By experiment, one obtains for SnO2 (P42/mnm, along c) an electron mass of 0.23 m_e.